## L12 VIr3, +1.5% uniaxial strain along [001]
DFT-r2SCAN results
calculated density: 18.73 g/cm3
avg. NN distance rNN: 2.682 Å
minimum first-shell coordination distance d_min of Ir: 2.682 Å
largest Ir–ligand distance in the first coordination shell: 2.708 Å
mean strain normal to the load axis: -0.430 %

## Ca2Li2SeTeF2 [P4mm, no. 99]
HISS results
θD from the mean sound velocity: 344.0 K

## Pb4ZnTiNb2O12 [Pm, no. 6]
DFT-r2SCAN results
closest Ti–O contact distance: 1.76 Å
closest Nb–O contact distance: 1.83 Å
closest Zn–O contact distance: 1.96 Å
closest Pb–O contact distance: 2.33 Å

## LaCu6In6 [Immm, no. 71]
DFT-r2SCAN results
product of resistivity and electron mean free path along the least favourable axis: 21.2 ×10⁻¹⁶ Ω m²

## K2NiWO2(PO4)2 [P41212, no. 92]
r²SCAN+U results
E_hull: 0.0 meV/atom
calculated density: 4.00 g/cm3

## Au7As [Fm-3m, no. 225]
DFT-r2SCAN results
calculated electronic band gap: 0.00 eV

## Sn6GeSi3 [P1], neutral Si vacancy (next to 1 Ge and 3 Si), 30-atom cell
DFT-r2SCAN results
remark: doubtful: a label or description may not fit the structure that was computed
density of states within about 0.4 eV of the Fermi energy: 0.235 states/eV per atom

## CuAu-ordered CuInS2 [P-4m2], V on Cu's site
r²SCAN with HSE06 band edges results
remark: further charges may be stable
emission bandwidth at room temperature for hole capture by a center of charge +1: 0.30 eV

## KCuH2 [C2/m, no. 12], +1% uniaxial strain along [001]
DFT-r2SCAN results
lowest zone-center optical phonon frequency (negative if imaginary): 63.53 cm⁻¹
mean electronic dielectric constant ε∞: 4.078
static refractive index n(0) averaged over directions: 2.019

## Nb2O5 [P212121, no. 19], at 600 K
DFT-r2SCAN results
frequency at which the normalised accumulated lattice thermal conductivity for 100 nm crystallites reaches 50%: 57 cm⁻¹
frequency at which the normalised accumulated lattice thermal conductivity for 100 nm crystallites reaches 90%: 269 cm⁻¹

## Cs2SrSnCl6 [Fm-3m, no. 225]
r²SCAN+rVV10 results
mean atoms-in-molecules (AIM) basin volume for Cs: 43.1 Å³
mean atoms-in-molecules (AIM) basin volume for Sr: 17.8 Å³
mean atoms-in-molecules (AIM) basin volume for Sn: 20.8 Å³
mean atoms-in-molecules (AIM) basin volume for Cl: 36.9 Å³

## EuFeOSe [Cmc21, no. 36]
DFT-r2SCAN results
E_hull: 58 meV/atom
cohesive energy per atom: 4.88 eV per atom
calculated density: 6.27 g/cm3

## SrAu2Bi4 [Cmmm, no. 65]
r²SCAN+rVV10 results
remark: metallic, and in good metals electrons carry most of the heat
bulk-to-shear modulus ratio: 4.14
longitudinal elastic wave velocity (vl): 2.51 km/s
S-wave velocity VS: 1.07 km/s
mean acoustic wave velocity: 1.21 km/s
Debye temperature: 118 K
lower limit of lattice thermal conductivity: 0.28 W/m-K

## YSc3Ag6 [Amm2]
PET-MAD-S 1.6 (machine-learned potential) results
E_f: -0.27 eV per atom

## Y12Ni6Pd [Im-3, no. 204]
DFT-r2SCAN results
EFG Vzz (Pd): 0.00 ×10²¹ V/m²

## La3GaO6 [Cmc21, no. 36], point defect Mg_La, site 8b at 0.19 0.39 0.04
r²SCAN with HSE06 band edges results
remark: further charges may be stable
spectral width of the emission at room temperature (e⁻ capture, initial q = 0): 0.78 eV

## V3CAs [Cmcm, no. 63]
DFT-r2SCAN results
perceptual lightness L*: 80
colour parameter a*: 1
b* (CIELAB color): 7
C*ab: 7

## Ir3PtNi2 [P3m1]
DFT-PBEsol results
E_f: 0.11 eV per atom

## La3MgAl2O9 [P-3m1]
DFT-r2SCAN results
reflectivity at 450 nm: 10 %
reflectivity at 550 nm: 8 %
reflectivity at 633 nm: 6 %
reflectivity at 650 nm: 5 %

## TiWB4 [Immm, no. 71]
DFT-r2SCAN results
C11: 668 GPa
C12: 120 GPa
C13: 176 GPa
C22: 669 GPa
C23: 186 GPa
C33: 470 GPa

## ordered Ge0.1875Si0.8125 [P1, no. 1]
DFT-r2SCAN results
Fröhlich α (holes): 0.001
binding energy of the hole polaron: 0.020 meV
hole polaron effective mass: 0.28 m_e
mean energy of the longitudinal polar phonons: 19 meV

## YScZrO5 [P-1]
DFT-r2SCAN results
calculated density: 5.03 g/cm3

## SrZn2P2 [P-3m1]
DFT-HSE06 results
calculated smallest valence-to-conduction band separation at the same k-point: 1.79 eV
calculated band gap with SOC: 1.46 eV
expt.: smallest direct gap 1.89 eV (powder, diffuse reflectance), optical gap 1.7 eV (an indirect gap, at an unstated temperature, from a diffuse-reflectance Tauc plot, on a powder)

## rhombohedral AgBiSe2, point defect Pb_Bi, in the growth that favours it most
r²SCAN with HSE06 band edges results
defect formation energy ΔHD,q (q = 0, EF = EV): 0.34 eV
defect formation energy ΔHD,q (q = -1, EF = EV): 0.34 eV

## MnZn5 [Amm2]
DFT-r2SCAN results
number of electrons in occupied 3d states per Mn atom: 5.8
occupied Mn 3d band centre relative to EF: -3.07 eV
number of electrons in occupied 3d states per Zn atom: 10
occupied Zn 3d band centre relative to EF: -7.97 eV

## Fr4MnSb2Cl12 [R-3m, no. 166]
r²SCAN+U+rVV10 results
EFG Vzz (Mn): -0.23 ×10²¹ V/m²
asymmetry parameter η of the Mn EFG tensor: 0.02
magnitude of the Mn quadrupole coupling constant: 1.84 MHz
highest pure quadrupole resonance frequency of manganese: 0.552 MHz
EFG Vzz (Sb): -8.82 ×10²¹ V/m²
asymmetry parameter η of the Sb EFG tensor: 0.01

## Au2GaAl3 [P-4m2]
DFT-r2SCAN results
reflectivity at 450 nm: 47 %
reflectivity at 550 nm: 27 %
reflectivity at 633 nm: 58 %
reflectivity at 650 nm: 64 %

## AgInTeSe (010) surface [Cc, no. 9], outermost layer Ag, subsurface InTeSe, from the bulk band edges
r²SCAN+rVV10 results
surface electron affinity χ: 4.92 eV

## Sr2CuPaO6 [P21/c]
DFT-r2SCAN results
calculated smallest valence-to-conduction band separation at the same k-point: 1.12 eV

## BaGaF5 [P212121, no. 19]
DFT-r2SCAN results
electron band mass: 0.59 m_e

## Mg2Pd8In [C2/m]
DFT-r2SCAN results
closest Mg–Pd contact distance: 2.68 Å
smallest palladium–palladium separation d_min: 2.72 Å
closest Pd–In contact distance: 2.74 Å

## RbZnPO4 [P21]
DFT-r2SCAN results
C11: 69.5 GPa
C12: 30.6 GPa
C13: 28.5 GPa
C22: 93.0 GPa
C23: 33.2 GPa
C33: 45.8 GPa